{"formula": "Ca₂HfO₄", "sg": "Pbca", "xc": "PBEsol ΔSCF, scaled to measurement", "estimated lowest 4f→5d absorption energy of Ce³⁺ [eV]": 3.21}
{"formula": "Lu4Hf3O12", "sg": "P-1", "xc": "r²SCAN+U ΔSCF, scaled to measurement", "estimated lowest 4f→5d absorption energy of Ce³⁺ [eV]": 2.91}
{"formula": "elpasolite Cs₂LiLuCl₆", "xc": "r²SCAN+U ΔSCF, scaled to measurement", "estimated lowest 4f→5d absorption energy of Ce³⁺ [eV]": 3.62}
{"formula": "Li₃SrCaPN₄", "sg": "P2₁", "xc": "r²SCAN+U ΔSCF, scaled to measurement", "estimated lowest 4f→5d absorption energy of Ce³⁺ [eV]": 1.82}